DFT results

| Crystal | Symmetry | Functional | AFQMC equilibrium volume [Å³/atom] | Auxiliary-field quantum Monte Carlo correction to the volume [%] | Bulk modulus from auxiliary-field quantum Monte Carlo [GPa] | experimental value |
|---|---|---|---|---|---|---|
| tetragonal TlInSe2 | I4/mcm | AFQMC on the volume (with the RPA's size correction) | 27.79 | -0.2 | 31 | volume = 27.90 Å³/atom (diffraction) |